First-principles data

formula  symmetry  system  method  remark  result  expt.
Bi dissolved in Ni at 800 K  -  -  r2SCAN  -  Gibbs free energy of grain boundary segregation -1.13 eV; minimum segregation energy -1.53 eV; volume increase per atom of solute in solid solution 12.6 Å³  -
CuScS2  C2/m  -  r2SCAN  -  mean atomic volume 18.9 Å³ per atom  CuScS2 (P3m1): volume 18.40 Å³/atom (diffraction)
tetragonal MnIn₃Cl₅  I4/mcm  -  r2SCAN+U+rVV10 shifted to the HSE06 gap  -  RI (long-wavelength limit) 2.22; high-frequency dielectric constant 4.91; index of refraction at 589 nm 2.38; zero-frequency electronic birefringence Δn(0) 0.123; birefringence at 589 nm 0.207; absorption threshold for vertical transitions at α = 1 μm⁻¹ 2.52 eV  -
monoclinic C₇H₇ClCoN₂O₄  C2/c  -  r2SCAN+rVV10  -  Co 3d orbital occupancy per atom 7.2; VBM-referenced center of mass of the occupied Co 3d partial DOS -1.97 eV; C 2p orbital occupancy per atom 2.4; VBM-referenced center of mass of the occupied C 2p partial DOS -6.91 eV; O 2p orbital occupancy per atom 4.7; VBM-referenced center of mass of the occupied O 2p partial DOS -4.89 eV  -
Sr2Ni2GeN  Immm  -  r2SCAN  -  interband ε2 at 3 eV 5.3; interband ε2 at 5 eV 4.3  -
Mg2GeO4  Fd-3m  self-trapped hole  r2SCAN  -  energy gain of the trapped state over the delocalized state 0.64 eV; Et − Ev 1.87 eV; distortion energy E_dist 1.23 eV; hopping energy barrier E_hop 0.06 eV  -
trigonal CoN₂F₂  P-3m1  -  r2SCAN+rVV10  -  θCW -9.8 K  -
rhombohedral MgCN₂  R-3m  -  PBEsol  -  mean high-frequency relative permittivity 3.420; static refractive index n(0) averaged over directions 1.849; extraordinary minus ordinary refractive index 0.553  -
orthorhombic TaC₂H₆TeCl₅  Cmc2₁  -  r2SCAN+rVV10  -  mean atomic volume 17.3 Å³ per atom  volume 17.25 Å³/atom (100 K, diffraction)
tetragonal Cd₃Hg₂SeTe₄  I-4m2  -  SG4  -  minimum optical phonon frequency ω_min at the Γ point (imaginary modes negative) 22.02 cm-1  -
AgCrHfS4  P2/m  -  r2SCAN shifted to the HSE06 gap  -  RI (long-wavelength limit) 2.90; high-frequency dielectric constant 8.43; index of refraction at 589 nm 3.55; zero-frequency electronic birefringence Δn(0) 0.189; birefringence at 589 nm 0.540; absorption threshold for vertical transitions at α = 1 μm⁻¹ 1.85 eV  -
cubic NaMgCoH₆  F-43m  -  r2SCAN  -  elastic tensor component C11 116 GPa; elastic tensor component C12 28.7 GPa; elastic tensor component C44 38.0 GPa  -
monoclinic Ni₇Cu₃  C2/m  -  PBEsol  -  magnetic moment 0.32 μB/atom  Cu0.3Ni0.7 (alloy): saturation moment per atom 0.17 μB (150 K, 23.4 nm thick film, at 4.5 kOe, polarized neutron reflectometry)
MgCd3Te4  P-43m  Cd on Te's site  r2SCAN+rVV10 with HSE06 band edges  further charges may be stable  zero-phonon line for hole capture in charge state +1 1.00 eV; E_rel (h⁺ capture at q = +1) 0.42 eV; ⟨ħω⟩ (h⁺ capture, initial q = +1) 12 meV; classical nonradiative hole-trapping barrier (defect charge +1 before capture) 0.21 eV; photoluminescence peak energy for radiative recombination of a valence-band hole with the defect in charge state +1 0.59 eV; emission bandwidth at 300 K for hole capture by a center of charge +1 0.35 eV  -
rhombohedral CaSc₂TiO₆  R3  O vacancy defect (Vac_O), Wyckoff site 9b, x = 0.08, y = 0.71, z = 0.28  r2SCAN with HSE06 band edges  further charges may be stable  (+/2+) CTL above the VBM 3.49 eV; (+/2+) CTL below the CBM 1.71 eV; (0/+) CTL above the VBM 4.10 eV; (0/+) CTL below the CBM 1.11 eV  -
rhombohedral ScVN₂  R-3m  in the ScTiN₂ lattice  PET-MAD-S 1.6 (machine-learned potential)  -  minimum optical phonon frequency ω_min at the Γ point (imaginary modes negative) 172.7 cm-1  -